Simulation summary

Crystal & Symmetry & Case & Functional & Remark & Result & observed \\
\hline
Mg$_{3}$Cd$_{3}$S$_{4}$Te$_{2}$ & P3m1 & - & r2SCAN & - & theoretical smallest direct gap 0.947 eV & - \\
Cr2 Rb3 S6 U1 & C2/m, #12 & - & r2SCAN & - & net magnetic moment 0.8 μB/atom & - \\
calcium cobalt platinum oxide Ca$_{2}$CoPtO$_{6}$ & P-1 & - & r²SCAN+U & has imaginary modes & most imaginary phonon frequency -122 cm-1 & - \\
BaGeB$_{2}$Se$_{6}$ & P1 & electrons & HSE06 + spin-orbit coupling & - & Seebeck coefficient at 300 K (doping 1e+18 per cm³) -640 μV/K; Seebeck coefficient at 300 K (doping 1e+19 per cm³) -443 μV/K; Seebeck coefficient at 300 K (doping 1e+20 per cm³) -257 μV/K; Seebeck coefficient at 300 K (doping 1e+21 per cm³) -95 μV/K & - \\
Mg5Pd6Pt & Immm & - & r2SCAN & metallic, and in good metals electrons carry most of the heat & bulk over shear modulus 2.60; longitudinal sound speed 4.63 km/s; transverse sound speed 2.34 km/s; mean sound speed 2.62 km/s; Debye temperature 313 K; minimum lattice thermal conductivity 0.83 W/(m K) & - \\
silver nickel aluminum oxide AgNi$_{2}$AlO$_{4}$ & I-42m & under biaxial strain of +1.2% in the (110) plane & PBEsol & - & lowest optical phonon at the zone centre (negative if imaginary) 56.66 cm⁻¹ & - \\
V2O5 & Pnma & F on O's site, site 4c at 0.29 0.25 0.88 & r²SCAN+rVV10 with HSE06 band edges & - & emission width at 300 K (hole capture at charge 0) 0.43 eV & - \\
Ni$_{4}$Rh$_{4}$Ga intermetallic & I4/mmm & - & r2SCAN & - & field gradient Vzz (Ga) 4.74 ×10²¹ V/m²; field gradient's asymmetry (Ga) 0.00; quadrupole coupling size (Ga) 19.6 MHz; highest NQR line (Ga) 9.79 MHz & - \\
ordered Sn$_{0.25}$Ge$_{0.5}$Si$_{0.25}$O$_{2}$ & Cmmm & - & r2SCAN & without LO-TO splitting & highest zone-center phonon frequency 867 cm-1 & - \\
praseodymium cuprate (Pr$_{2}$CuO$_{4}$) & Cmce & - & r2SCAN & - & bulk over shear modulus 2.17; longitudinal sound speed 5.60 km/s; transverse sound speed 2.99 km/s; mean sound speed 3.34 km/s; Debye temperature 420 K; minimum lattice thermal conductivity 1.1 W/(m K) & Pr2CuO4 (I4/mmm): Debye temperature 361 K (single crystal, calorimetric, small-mass calorimetry) \\
BP$_{4}$S$_{3}$Br$_{3}$ & P2$_{1}$/m & - & DD-r²SCANH with spin-orbit coupling & - & excess of the least direct gap over the band gap by DD-r2SCANH 0.03 eV & - \\
Sr2As2S5 & Pca21 & - & r²SCAN shifted to the HSE06 gap & - & theoretical onset above band gap 0.04 eV; onset of direct absorption at 10 per μm 2.45 eV; direct absorption at 589 nm 2.0 per μm; efficiency of an ideal solar cell 0.5 μm thick by direct absorption 21.0 % & - \\
AlSiP & P3m1 & - & r2SCAN & - & gap slope with pressure -22.9 meV/GPa; theoretical gap slope with log volume 2.08 eV; hydrostatic bulk modulus 90.7 GPa & - \\
TiRu3P2 & Pmc21 & - & r2SCAN & - & interband ε2 (0.5 eV) 24; interband ε2 (0.75 eV) 27; interband ε2 (1 eV) 23; interband ε2 (1.25 eV) 31; interband ε2 (1.5 eV) 38; interband ε2 (2 eV) 34 & - \\
Ba2HfSe4 & I4/mmm & +1% biaxial strain in the (001) plane & HSE06 & - & theoretical band gap 1.2 eV & - \\
titanium tin oxide Ti$_{2}$SnO$_{6}$ & P-31m & substitutional chlorine impurity at the oxygen site (Cl$_\text{O}$) & r²SCAN with HSE06 band edges & further charges may be stable & transition level above valence band (+1/0) 3.47 eV; transition level below conduction band (+1/0) 0.01 eV & - \\
CH$_{7}$F$_{5}$N$_{6}$O$_{2}$S & P-1 & - & r²SCAN+rVV10 & - & nearest neighbours (H–N) 1.01 Å; nearest neighbours (O–N) 1.24 Å; nearest neighbours (C–N) 1.32 Å; nearest neighbours (N–N) 1.32 Å; nearest neighbours (S–F) 1.59 Å & - \\
antifluorite beryllium carbide & - & - & r²SCANh & - & formation energy -0.3 eV/atom & formation enthalpy -117.2 kJ/mol, or -0.4049 eV/atom (298 K) \\
amorphous Si72Y28 oxynitride with 23% N & - & - & r²SCAN+rVV10 & a learned potential made the glass & electronic dielectric constant 3.11; static dielectric constant 9.40 & - \\
ScMgIr intermetallic & P-62m & - & r2SCAN & - & states at Fermi level with spin-orbit coupling 0.46 per eV per atom; cohesive energy with spin-orbit coupling 4.67 eV/atom & - \\
lithium thallium zinc bromide LiTlZn$_{2}$Br$_{6}$ & C2/c & - & r²SCAN+rVV10 & - & electrons per atom (filled shells, Tl 6s) 2.0; band centre from the valence band top (filled shells, Tl 6s) -3.40 eV; electrons per atom (filled shells, Tl 6p) 0.9; electrons per atom (filled shells, Zn 3d) 10; band centre from the valence band top (filled shells, Zn 3d) -6.22 eV; electrons per atom (filled shells, Br 4p) 5.6 & - \\
V5Cr4Rh & P4/mmm & - & r2SCAN & - & field gradient Vzz (Rh) -3.89 ×10²¹ V/m²; field gradient's asymmetry (Rh) 0.00 & - \\
(HCl)$_{2}$(Cl$_{2}$) & Cm & - & r²SCAN+rVV10 & - & volume 22 Å³/atom & - \\
PtN$_{2}$O$_{2}$ & R-3m & pressurized to 1 GPa & r²SCAN+D3(BJ) & - & lowest optical phonon at the zone centre (negative if imaginary) 67.33 cm⁻¹ & - \\
BaSrBi2S5 & Cm & +3.6% shear strain between [100] and [010] & PBEsol & - & static dielectric constant 39 & - \\
Cs$_{2}$MgI$_{2}$Cl$_{2}$ & I4/mmm & uniaxial strain ε = -1.5% along [100] & LDA & - & volume 34 Å³/atom & - \\
stannite-type Cu2HgSnTe4 & - & +0.75% [110]/[001] shear strain & HSE06 & - & theoretical smallest direct gap 0.363 eV & - \\
Cd3HgZn2Te6 & P3m1 & - & PBEsol & - & lowest optical phonon at the zone centre (negative if imaginary) 17.26 cm⁻¹ & - \\
C$_{5}$H$_{11}$CuNO$_{7}$S & P2$_{1}$ & - & r²SCAN+rVV10 & - & formation energy -0.7 eV/atom & - \\
Sr$_{2}$Mg$_{3}$Ga intermetallic & R-3m & - & r2SCAN & - & plasma frequency 4.36 eV; rms Fermi velocity 5.67 ×10⁵ m/s; resistivity times mean free path 15.5 ×10⁻¹⁶ Ω m²; lowest plasma frequency 4.07 eV; highest plasma frequency 4.88 eV; resistivity times mean free path along best axis 13.4 ×10⁻¹⁶ Ω m² & - \\
barium manganese silicide BaMnSi & P4/nmm & - & r²SCAN+rVV10 & - & bulk modulus 32 GPa & - \\
La2ZnPdO6 & P21/c & electrons & r²SCAN + spin-orbit coupling & - & Seebeck coefficient at 900 K (doping 1e+18 per cm³) -762 μV/K; Seebeck coefficient at 900 K (doping 1e+19 per cm³) -564 μV/K; Seebeck coefficient at 900 K (doping 1e+20 per cm³) -366 μV/K; Seebeck coefficient at 900 K (doping 1e+21 per cm³) -174 μV/K & - \\